formula & symmetry & case & method & result & lab value \\
\hline
rock-salt niobium carbide & - & under biaxial strain of +2% in the (001) plane & PBEsol+SOC & average DOS within approximately ±0.2 eV of the Fermi level 0.372 states/eV per atom; average electron speed at the Fermi level 7.929 10⁵ m/s & - \\
Cs2AgBiI6 & I4/m & - & r2SCAN & crystal density 5.03 g/cm³; signed distance to the hull of all other phases (positive above) 15 meV per atom; E_coh 2.42 eV atom⁻¹ & - \\
PrRh3B2 & P6/mmm & - & r2SCAN+rVV10 & ħω_p (max) 7.09 eV; plasma frequency anisotropy ω_p,max/ω_p,mid 2.2 & - \\
LiIn3 & I4/mmm & - & r2SCAN & width of the hyperbolic energy window 0.00 eV; L* 94; lowest plasma energy E_p over electric-field directions 5.96 eV & - \\
RbO & P6_3/mmc & - & PET-OMAD-S (machine-learned potential) & cell volume per atom 20.5 Å3/atom & - \\
SrCuSb2 & P4/nmm & - & r2SCAN & crystal density 6.20 g/cm³; signed distance to the hull of all other phases (positive above) 32 meV per atom; E_coh 3.29 eV atom⁻¹; density of states at the Fermi level 0.44 per eV per atom & - \\
calcite-type zinc carbonate & - & at a pressure of 10 GPa & PET-OMAD-S (machine-learned potential) & polycrystalline shear modulus in the Voigt-Reuss-Hill approximation 67.67 GPa; E_VRH 180.2 GPa; elastic modulus C11 329.9 GPa; elastic modulus C12 151.8 GPa; elastic modulus C13 124.6 GPa; elastic modulus C33 202.0 GPa & - \\
cesium orthovanadate & Pmn2_1 & - & PBE & cell volume per atom 26.7 Å3/atom & - \\
HfBeB & Pmmm & - & PBEsol & logarithmically averaged phonon energy ħω_log 31.2 meV; λ_L (clean limit) 44 nm; clean-limit coherence length 382 nm; superconducting gap variation over the Fermi surface 44 %; product λ⟨ω²⟩ of EPC constant and mean square phonon frequency 1085 meV² & - \\
cesium molybdate & Cm & - & r2SCAN & E_f -2.23 eV atom⁻¹ & Cs2MoO4 (Pnma): formation enthalpy = -1514 kJ/mol, or -2.242 eV/atom (298.15 K, solution calorimetry) \\
TlI7 & P2/m & - & HSE06 & theoretical min. direct gap 1.42 eV & - \\
lithium chloride & Immm & neutral native Cl interstitial, 32-atom supercell at +1.6% (110) epitaxial strain & PBEsol & net spin magnetisation per cell 1 μ_B; largest on-site spin moment 0.209 μ_B & - \\
HF·H2O & P3 & - & r2SCAN+rVV10 & crystal density 1.65 g/cm³; signed distance to the hull of all other phases (positive above) 39 meV per atom; E_coh 3.47 eV atom⁻¹ & - \\
SmPdCu4 & R3m & - & r2SCAN & E_f -0.29 eV atom⁻¹ & - \\
GeSiC2 & R3m & +2.4% biaxial strain in the (0001) plane, other dimensions held & PBE & hole effective mass m_h* harmonically averaged over directions 0.354 m₀; ΔE vs. the undeformed cell 18.84 meV per atom; average in-plane stress (tensile positive) 10.07 GPa & - \\
D022 hafnium trialuminide & - & - & PBEsol & cell volume per atom 16.9 Å3/atom & - \\
Na2Ta3W6H11 & Imm2 & - & r2SCAN & E_coh 4.61 eV atom⁻¹ & - \\
manganese carbodiimide & P6_3/mmc & - & r2SCAN & E_f -0.31 eV atom⁻¹ & - \\
thallium bismuth sulfide & Fd-3m & - & PBE & crystal density 7.19 g/cm³; signed distance to the hull of all other phases (positive above) 16 meV per atom; E_coh 3.07 eV atom⁻¹ & - \\
BaIr2Si2 & I4/mmm & - & PBEsol & cell volume per atom 19.6 Å3/atom & - \\
double perovskite barium manganese tungstate & Fm-3m & - & PBEsol+DMFT at 600 K & relative DMFT spectral weight of the magnetic ions at the poorer gap edge (taken as 0 for no gap or a gap set by a wide band) 2 %; average long-lived magnetic moment of the Mn atoms from DMFT 4.8 μ_B & - \\
TlPdSb2O8 & P-1 & - & r2SCAN & cell volume per atom 12.2 Å3/atom & - \\
rock-salt NaCl & Fm-3m & - & PBEsol & crystal density 2.216 g/cm³; mean nearest-neighbor separation 2.798 Å; lattice parameter a 5.595 Å; average nearest-neighbor distance at the 6-coordinate Na site 2.798 Å & density = 2.165 g/cm³ (rock salt), a = 5.641 Å (299 K, X-ray diffraction) \\
silver copper sulfide & Pnma & - & r2SCAN & cell volume per atom 15.6 Å3/atom & AgCuS (Pmc21): volume = 17.63 Å³/atom (120 K, diffraction) \\
Cs2SnO2 & P212121 & - & r2SCAN+rVV10 & theoretical E_P at the smallest direct gap 0.95 eV & - \\
Au5CuSn6 & C2/m & (100) face, 6.6 Å thick film & PBEsol & mean nearest-neighbor separation 2.722 Å; film thickness t from the outermost nuclear positions 4.918 Å; minimum atomic pair distance r_min 2.664 Å & - \\
CaCS3 & R-3c & - & PBE & average electron effective mass 0.88 m₀ & - \\
Gd2Fe2Ru3Ga9 & I4/mmm & - & r2SCAN & E_f -0.42 eV atom⁻¹ & - \\
InNbS2 & P-6m2 & - & r2SCAN, from the Fermi surface & direction-averaged plasma frequency 3.19 eV & - \\
Zr4VSi3 & I4/mcm & - & PBE & cell volume per atom 17.7 Å3/atom & - \\
ScOCl & Cmcm & - & HSE06 & theoretical band gap 5.97 eV & - \\
HoBi4Sb12 & R-3m & - & r2SCAN & crystal density 7.47 g/cm³; signed distance to the hull of all other phases (positive above) 120 meV per atom; density of states at the Fermi level 0.48 per eV per atom & - \\